C2/m ZnV2O6(10-1) on P21/c CaTiSiO5(100) by r²SCAN+rVV10 -> W_sep 1.19 J/m², closest atomic contact across the interface 1.91 Å, interfacial dipole 0.46 eV
C14H16Cl2N2O6 (space group P-1) by r²SCAN+rVV10 -> atomic volume 9.2 Å^3/atom; vs lab value: volume 9.91 Å³/atom (180 K, diffraction)
Al5GaN2As4 (space group Cm) by vdW-DF (remark: doubtful: it includes the strain energy of another functional's geometry) -> ΔE_f -0.49 eV per atom
NaCl-type strontium selenide, (110)-oriented surface, terminated by a half-occupied layer of SrSe over SrSe by r²SCAN+rVV10 -> calculated surface band gap 2.59 eV
Ra2CeAmO6 (space group Fm-3m) by r2SCAN meta-GGA -> E_hull 16 meV/atom, energy of cohesion 5.80 eV per atom, ρ_calc 8.76 g/cm3, spin-orbit-corrected formation energy per atom -3.224 eV per atom
amorphous Se0.4Ge0.39Te0.21 by r²SCAN+rVV10 (remark: a learned potential made the glass) -> density d 4.76 g/cm3
LaIn2AlS6 (space group C2/c) by r²SCAN+rVV10 -> magnitude of the In quadrupole coupling constant 174 MHz, max. NQR freq. (In) 28.7 MHz, electric field gradient (EFG) V_zz at aluminum nuclei -2.05 ×10²¹ V/m², aluminum electric field gradient (EFG) asymmetry parameter 0.56, magnitude of the Al quadrupole coupling constant 7.25 MHz, max. NQR freq. (Al) 2.06 MHz
BaSrBiAt (space group R3m), (11-20)-oriented surface, 10.0 Å thick film by rMS-RPBEl (remark: doubtful: it includes the strain energy of another functional's geometry) -> γ_surf 0.39 J/m²